DFT results

Task: estimate the r2SCAN+rVV10 result for epsilon-InSe.
Answer: energy above hull 0.0 meV/atom, cohesive energy 3.33 eV/atom and density 5.47 g/cm³
Experimentally, InSe (phase not stated) has a density of 5.55 g/cm³.

Q: What does PET-OMAD-S (machine-learned potential) give for Al5Mo [R-3c]?
A: The formation energy is -0.2 eV/atom.

Q: What does r2SCAN give for K2C2O4·H2O [C2/c]?
A: The rms displacement at 298 K (C, a) is 0.147 Å, the rms displacement at 298 K (C, b) is 0.130 Å, the rms displacement at 298 K (C, c) is 0.123 Å, the rms displacement at 298 K (O, a) is 0.180 Å, the rms displacement at 298 K (O, b) is 0.152 Å and the rms displacement at 298 K (O, c) is 0.155 Å.

Task: estimate the r2SCAN result for C4Cr4Y [I4/m].
Answer: bulk modulus 200 GPa

Task: estimate the mTASK result for Ba2YTaO6 [C2/m] (on the lattice of Ba2LaTaO6).
Answer: calculated smallest direct gap 4.870 eV
In the lab, unstrained Ba2YTaO6 (Fm-3m) shows a band gap of 4.6 eV (powder, diffuse reflectance).

Q: What does PBEsol+D3(BJ)-ATM give for Al3BPAsSb2 [Amm2] (remark: doubtful)?
A: The lowest optical phonon at the zone centre (negative if imaginary) is 42.55 cm⁻¹.

Q: What does r2SCAN give for Ir2GeSb [Pmc21]?
A: The mean Bader charge (Ir) is -0.68 e, the mean Bader charge (Ge) is 0.59 e and the mean Bader charge (Sb) is 0.77 e.

Task: estimate the r2SCAN result for O7TaY3 [C222_1] (temp. 300 K).
Answer: cubic forces at classical thermal displacements percent of harmonic 14, four phonon percent of heat carrying phonons scattering 18 and tunnelling percent of conductivity 26

Task: estimate the r2SCAN result for KAgP2O6 [P21/c].
Answer: distance to the next valence band 0.00 eV

Q: What does r2SCAN+U give for Ca2CoNbO6 [P21/c] (at 600 K)?
A: The lattice thermal conductivity (a) is 4.2 W/(m K), the lattice thermal conductivity (b) is 4.0 W/(m K) and the lattice thermal conductivity (c) is 4.2 W/(m K).

Q: What does PBEsol+DMFT at 600 K with a fixed double counting, paramagnetic give for CoPd2Sc [P4/mmm] (double counting: fixed, bands: pbesol, kelvin: 600)?
A: The paramagnet's gap by DMFT is 0.0 eV, the paramagnet's largest lasting local moment along one axis by DMFT is 1.45 μB and the largest instantaneous local moment along one axis by DMFT is 1.75 μB.

Task: estimate the r2SCAN result for Ba4C4F2MgN8 [P2_1/c] (temp. 300 K).
Answer: lattice thermal conductivity within one 100 nm grain (a) 1.1 W/(m K), lattice thermal conductivity within one 100 nm grain (b) 1.2 W/(m K) and lattice thermal conductivity within one 100 nm grain (c) 1.3 W/(m K)

Task: estimate the r2SCAN result for Fe2Pd5Pt [Pbam].
Answer: plasma frequency 5.05 eV, rms Fermi velocity 5.27 ×10⁵ m/s, resistivity times mean free path 13.6 ×10⁻¹⁶ Ω m², lowest plasma frequency 4.86 eV, highest plasma frequency 5.20 eV and resistivity times mean free path along best axis 12.7 ×10⁻¹⁶ Ω m²

Task: estimate the PBEsol result for TiAu5 [Cmmm].
Answer: calculated band gap 0.0 eV

Q: What does HSE06 give for a Si-for-N substitution (SiN) in Ba3N8O6P6 [P-3] (6g site at (0.02, 0.33, 0.4))?
A: The transition level above valence band (0/-1) is 3.10 eV and the transition level below conduction band (0/-1) is 2.93 eV.

Q: What does PET-OMat-S (machine-learned potential) give for AgBiNi3Pd3 [Amm2]?
A: The transverse speed of sound in a polycrystal is 1.934 km/s and the elastic Debye temperature is 262.8 K.

Q: What does r2SCAN give for C2CuRb [P4/mmm]?
A: The distance to the next valence band is 0.00 eV.

Task: estimate the r2SCAN result for the (10-1) facet of CoPZr2 [P2_1/m] (terminated by 2 Zr over CoP).
Answer: surface energy 1.6 J/m2

Q: What does r2SCAN+rVV10 give for a-Ge47Se53 (remark: a learned potential made the glass)?
A: The electronic dielectric constant is 10.3 and the static dielectric constant is 20.8.

Task: estimate the r2SCAN with HSE06 band edges result for antisite Na on the Sb sublattice (NaSb) in alpha-NaS2Sb (remark: further charges may be stable).
Answer: transition level above valence band (0/-2) 0.13 eV and transition level below conduction band (0/-2) 1.45 eV

Task: estimate the r2SCAN result for Gd3La5O12 [P1].
Answer: magnetisation 0.23 T

Q: What does r2SCAN give for CrMg3N3 [P6_3/mmc]?
A: The energy above hull is 129 meV/atom, the cohesive energy is 4.06 eV/atom and the density is 3.14 g/cm³.

Q: What does r2SCAN give for Mn2Fe4SiGe [P4/mmm] (1 + 1 superlattice) (remark: doubtful)?
A: The formation energy is -0.2 eV/atom.

Q: What does r2SCAN+rVV10 give for GeNi5Te2 [I4/mmm]?
A: The states at the Fermi level per eV per atom of its element (Ni 3d) is 0.53, the states at the Fermi level per eV per atom of its element (Ge 4s) is 0.006, the states at the Fermi level per eV per atom of its element (Ge 4p) is 0.22, the states at the Fermi level per eV per atom of its element (Te 5s) is 0.004 and the states at the Fermi level per eV per atom of its element (Te 5p) is 0.42.

Task: estimate the LDA result for AuCu3 [P63/mmc].
Answer: volume 12 Å³/atom
In experiments on AuCu3 (Pm-3m), the volume is 13.08 Å³/atom (diffraction).

Task: estimate the r2SCAN with HSE06 band edges result for a Ca monovacancy (VCa) in Ca2O7Ta2 [C2/m].
Answer: emission width at 300 K (electron capture at charge -1) 0.78 eV

Q: What does r2SCAN+U give for Mn7O12Sr [Im-3]?
A: The formation energy is -2.2 eV/atom.

Task: estimate the r2SCAN result for Pd2RuTe2 [Ibam].
Answer: mean interband ε2 from 800 to 2500 nm 31

Task: estimate the DD-r2SCANH with spin-orbit coupling result for GeO4Zr [I4_1/amd].
Answer: excess of the least direct gap over the band gap by DD-r2SCANH 0.00 eV

Q: What does r2SCAN give for Ag4Au2Sr [Cmmm]?
A: The mean Bader basin volume (Sr) is 18.8 Å³, the mean Bader basin volume (Ag) is 18.9 Å³ and the mean Bader basin volume (Au) is 26.4 Å³.

Q: What does HSE06 give for Al3Ga4H4K8MnO20 [P1]?
A: The calculated least direct gap is 1.76 eV and the calculated band gap with spin-orbit coupling is 1.76 eV.

Task: estimate the r2SCAN result for Cu5NiZn6 [Immm].
Answer: mean Bader basin volume (Ni) 12.6 Å³, mean Bader basin volume (Cu) 12.5 Å³ and mean Bader basin volume (Zn) 12.0 Å³